DFT results

Within BEEF-vdW, MgMn2Pd3 (space group Pmmm, No. 47) (compare: mixture) is found to have an E_f (BEEF-vdW) of -0.474 eV atom⁻¹, a formation energy uncertainty from the BEEF-vdW ensemble of 0.139 eV atom⁻¹, an uncertainty in the energy above the competing-phase mixture of 7 meV per atom and a fraction of the ensemble in which it is lower in energy than the mixture of competing phases of 0.00 %.

Within DFT (r2SCAN), HfVFe4 (space group F-43m) is found to have a color coordinate L* of 83, a CIELAB a* of -3, a b* (CIELAB color) of 7 and a CIE 1976 a,b chroma of 8.

SnPb4Se5S (space group C2/m, No. 12) was studied in PET-MAD-S 1.6 (machine-learned potential), where its shear modulus (VRH average) equals 18.45 GPa, its modulus of elasticity (Hill average) equals 46.86 GPa, its highest phonon frequency at q = 0 for the cell used in the calculation equals 192.4 1/cm, its polycrystalline Poisson's ratio ν (Hill average) equals 0.270, its polycrystalline longitudinal sound velocity equals 2.864 km/s and its isotropic aggregate V_S equals 1.608 km/s.

a (001)-oriented YPdGa2Al4 surface (space group P4/mmm, No. 123) (half a plane of Y termination above Ga) was studied in DFT (r2SCAN), where its γ_surf equals 1.13 J/m2.

Within hybrid DFT (HSE06), Cs9Au7Sn2 (space group P-42m) is found to have a calculated VBM–CBM gap of 0.38 eV.

Within DFT (r2SCAN), YRhAs (space group P-62m, No. 189) (remark: metallic, and in good metals electrons carry most of the heat) is found to have a ratio of bulk to shear moduli (K/G) of 2.48, a longitudinal elastic wave velocity (v_l) of 5.06 km/s, a transverse sound velocity of 2.59 km/s, an average acoustic velocity of 2.90 km/s, a Debye characteristic temperature of 327 K and a glass limit of κ_lat of 0.82 W m⁻¹ K⁻¹.

Within optPBE-vdW, TlUF6 (space group R-3) is found to have an incompressibility of 19 GPa.

The Si_N defect in LiBeN (space group P21/c, No. 14) was studied in hybrid DFT (HSE06), where its acceptor ionization energy (0/-) equals 2.37 eV and its trap depth E_c − E_t (0/-) equals 1.53 eV.

Cu2OSe (space group Cmcm) was studied in DFT (r2SCAN), where its elastic constant C44 equals 14.7 GPa, its elastic constant C55 equals 8.1 GPa and its elastic constant C66 equals 9.3 GPa.

Within DFT (r2SCAN), SrPt4Zn8 (space group I4/mmm, No. 139) is found to have a formation energy of -0.53 eV atom⁻¹.

α-Bi2O3 (space group P21/c) (-2% uniaxial strain along [100]) was studied in DFT (r2SCAN), where its V/N equals 16.6 Å3/atom. Experiment gives unstrained Bi2O3 (P21/c) a volume of 16.47 Å³/atom (diffraction).

Within DFT (r2SCAN), the 119Sn Mössbauer spectrum of YAgInSn (space group Pmmm) is found to have an isomer shift at Sn nuclei (CaSnO3 or SnO2 standard) of 2.12 mm/s, a quadrupole splitting (QS) at the Sn site of -1.96 mm/s, a V_zz(Sn) of 23.3 ×10²¹ V/m² and a η of the EFG at Sn of 0.30.

GeMn2F6 (space group P-31m) was studied in PBEsol+DMFT, where its max. long-lived d moment (PM state) equals 4.916 μ_B and its largest unscreened (instantaneous) d-shell local moment equals 4.924 μ_B.

Within r2SCAN+U, RbLuCoO3 (space group Cmcm, No. 63) is found to have a mean atomic spin moment of cobalt including its induced spin density of 3 μ_B.

The 119Sn Mössbauer resonance in Ti2SnS (space group R3m, No. 160) was studied in DFT (r2SCAN), where its isomer shift at Sn nuclei (CaSnO3 or SnO2 standard) equals 2.00 mm/s, its quadrupole splitting (QS) at the Sn site equals 1.78 mm/s, its V_zz(Sn) equals -21.5 ×10²¹ V/m² and its η of the EFG at Sn equals 0.00.

Within DFT (r2SCAN), Ru3RhSi4 (space group Im-3m, No. 229) is found to have an incompressibility of 269 GPa.

Within r2SCAN+rVV10, Sr2AgAuBi2 (space group P-6m2) is found to have a density of states at the Fermi level with spin-orbit coupling of 0.02 per eV per atom.

Within r2SCAN+rVV10 with dielectric-dependent hybrid r2SCAN band edges, the tetragonal silver aluminum sulfide (110)/cubic silicon (110) heterointerface, lattice match 2 (remark: this method missed its lab check) is found to have a valence band offset E_v(AgAlS2) − E_v(Si) of -1.95 eV and a conduction band offset E_c(AgAlS2) − E_c(Si) of 0.74 eV.

Within DFT (r2SCAN), LiMgPtSb (space group F-43m, No. 216) is found to have an incompressibility of 94 GPa.

HfZr2TiTe8 (space group P2/m, No. 10) (pressure: 2 GPa) was studied in DFT (r2SCAN), where its calculated VBM–CBM gap equals 0.00 eV.

Within r2SCAN+rVV10, RbLiTlSe2 (space group C2/m, No. 12) is found to have a color coordinate L* of 49, a CIELAB a* of 17, a b* (CIELAB color) of -4 and a CIE 1976 a,b chroma of 17.

PNF2 (space group Cmc21) was studied in r2SCAN+rVV10 and r2SCAN (remark: signs depend on the cell's orientation), where its d15 equals -2.5 pC/N, its d24 equals -2.4 pC/N, its d31 equals -1.7 pC/N, its d32 equals -2.8 pC/N and its d33 equals 4.4 pC/N.

LaAl(PO4)2 (space group P-3, No. 147) was studied in DFT (r2SCAN), where its high-frequency edge of the phonon DOS equals 1218 1/cm, its highest LO phonon frequency at Γ equals 1192 1/cm, its mean phonon frequency equals 507 1/cm, its θ_D (from mean phonon frequency) equals 973 K, its largest frequency gap in the phonon band structure equals 331 1/cm and its zero-point energy (ZPE) equals 94.4 meV per atom.

a (11-20)-oriented TaMoN2 surface (space group P-6m2, No. 187) (7.2 Å slab) was studied in DFT (PBEsol), where its work function φ equals 3.93 eV.